Calculated properties

compound, space group, system, theory, remark, mean atomic volume [Å^3/atom], experimental value
AgAuZnGeTe4, P2, 2 + 2 superlattice, optPBE-vdW, -, 32, -
Ca6MgCd3Ga2, I4mm, -, HSE06, -, 28, -
CdZn3S4, P-43m, -, r2SCAN+rVV10, -, 21, -
Au2CuZn, P4/mmm, -, r2SCAN, -, 15, -
MgTaAg6, P4/mmm, -, PBEsol, -, 17, -
WNbSSe3, C2/m, -, r2SCAN+D3(BJ), -, 21, -
La3IrPd2Sn3, P-62m, -, r2SCAN, -, 24, -
TiHf2Ga, P4/mmm, -, r2SCAN+SOC, -, 19, -
Ni2RhCu, Cm, -, r2SCAN, -, 12, -
SrAlIO6, P312, -, r2SCAN, -, 13, -
Sc4CoGe8, Pmm2, -, r2SCAN, -, 18, -
BeGeN2, P41212, -, r2SCAN, -, 10, -
InMn4NiSe8, F-43m, -, r2SCAN, doubtful, 22, -
In3Ga3Sb2P4, Cm, -, r2SCAN, -, 26, -
Na2CaHfSe4, P2/m, -, r2SCAN, -, 24, -
SnGe4C, I-4m2, +0.75% equibiaxial strain in (001), PET-OMAD-S (machine-learned potential), -, 20, -
LaY3Fe4C4, I4mm, -, LDA, -, 15, -
PbAlBHfSe6, R3, -, PBEsol, -, 25, -
H4PbNCl3, R3, at 8 GPa, PET-MAD-S 1.6 (machine-learned potential), -, 16, -
Pd7AuIn4, P-6m2, -, r2SCAN, -, 17, -
TlAlPo2, I4/mcm, +3% biaxial strain in the (001) plane, LDA, -, 32, -
Na2CeCl6, R-3, -, r2SCAN+rVV10, -, 27, -
K2TeOF4, Cmcm, -, r2SCAN, -, 18, volume 17.95 Å³/atom (diffraction)
Rb2CeU2Se6, C2/m, -, r2SCAN+rVV10, -, 35, -
Ti2TaSn, P42/mmc, -2% equibiaxial strain in (001), HSE06, -, 18, -
Ag2BiInS4, Pmn21, -, r2SCAN+rVV10, -, 25, -
BiNiUO6, P-3, -, r2SCAN+U, -, 13, -
In4Se5S, Cm, -, rVV10, -, 26, -
Ta4Au, I4/m, -, vdW-DF3-opt2, -, 18, -
scandium oxide, P63/mmc, -, MACE-MPA-0+D3(BJ) (machine-learned potential), -, 12, Sc2O3 (Ia-3): volume 11.96 Å³/atom (diffraction)
Au2Al, Pnma, -, r2SCAN, -, 16, -
Na2GaCrO4, P2/m, -, r2SCAN+U, -, 10, -